Table 1. Electron affinity of some elements
Element	EA (kJ/mol)
uranium	30